We ran a learned potential, harmonic, on a structure that the potential relaxed and DFT didn't on HgTlLiSe2 (space group I-4m2, tetragonal) (element: Tl) and found that its lowest Γ-point optical phonon frequency from a machine-learned potential (negative if imaginary) is 25 cm⁻¹, its ω_max(Γ) (MLIP, no LO-TO splitting) is 312 cm⁻¹, its minimum phonon frequency over cell-doubling q-points with a machine-learned interatomic potential (negative values denote imaginary frequencies) is 16 cm⁻¹, its wavenumber of the largest imaginary mode from a machine-learned force field (written as negative, 0 if absent) is 0 cm⁻¹, its highest phonon wavenumber calculated with a machine-learning force field is 336 cm⁻¹ and its average phonon frequency from a machine-learning interatomic potential is 126 cm⁻¹.
We ran r²SCAN+D4 on NOCl3 (space group P2_1/m, monoclinic) and found that its average volume per atom is 25.5 Å³ per atom.
When Lu2CN2Cl4 (space group C2/m, monoclinic) is calculated with hybrid DFT (HSE06), the calculated minimum direct band gap is 4.31 eV.
We ran PBEsol+DMFT at 600 K on TcCrBiSrO6 (space group R3, rhombohedral) (double counting: following, kelvin: 600) and found that its relative DMFT spectral weight of the magnetic ions at the poorer gap edge (taken as 0 for no gap or a gap set by a wide band) is 49 %.
When a 2D sheet of MoSSe (space group P6_3mc, hexagonal) (number of layers: 4) is calculated with PBE+D3(BJ), the energy of cleavage is 0.66 J m⁻².
When GGG (gadolinium gallium garnet) is calculated with DFT (r2SCAN), the ΔEf is -2.77 eV/atom.
When PtLuGe (space group P-62m, hexagonal) is calculated with DFT (r2SCAN), the volumetric mass density is 13.53 g/cm³, the decomposition energy ΔEd (compound minus competing phases) is 78 meV per atom, the cohesion energy is 5.73 eV/atom and the electronic density of states at the Fermi level N(EF) is 0.41 per eV per atom.
When Be2TeS (space group P-4m2) is calculated with DFT-PBE, the enthalpy of mixing ΔH_mix from the F-43m end members BeTe and BeS is 101.2 meV per atom.
When L12 Tl3La is calculated with DFT-PBE (remark: doubtful), the mean carrier speed at the Fermi energy is 5.934 10⁵ m/s.
We ran DFT (r2SCAN) on potassium tetrabromoplatinate(II) (space group P4/mmm, tetragonal) and found that its volumetric mass density is 4.13 g/cm³, its decomposition energy ΔEd (compound minus competing phases) is 12 meV per atom and its cohesion energy is 3.12 eV/atom.
We ran PBEsol+DMFT at 600 K with a fixed double counting on RhRuMnGe (space group P4/nmm, tetragonal) (double counting: fixed, kelvin: 600) and found that its relative DMFT spectral weight of the magnetic ions at the poorer gap edge (taken as 0 for no gap or a gap set by a wide band) is 0.0 %.
When LiNa3Br4 (space group Pm-3m, cubic) is calculated with PBE+D3(BJ), the hole effective mass mh* harmonically averaged over directions is 0.943 mₑ.
When NiS4 (space group P-1, triclinic) is calculated with r²SCAN+rVV10, the average volume per atom is 19.6 Å³ per atom.
When Mo3Ta (space group P4/mmm, tetragonal) is calculated with DFT (LDA) (remark: doubtful), the D(E) averaged from about 0.2 eV below to about 0.2 eV above EF is 0.520 states/eV per atom.
When AlMo2Ti (space group P4/mmm, tetragonal) is calculated with DFT-PBEsol, the elastic stiffness constant C13 is 103.1 GPa, the elastic stiffness constant C33 is 337.6 GPa, the elastic stiffness constant C44 is 62.87 GPa, the direction-averaged ωp is 4.699 eV, the ħω_p,ab is 3.194 eV and the ωp ∥ c is 6.771 eV.
When Zn2SrN2 (space group I4_1/amd, tetragonal) is calculated with r²SCANh, the calculated E_gap is 2.55 eV. In the lab, Zn2SrN2 (P-3m1) shows a band gap of 1.6 eV (powder).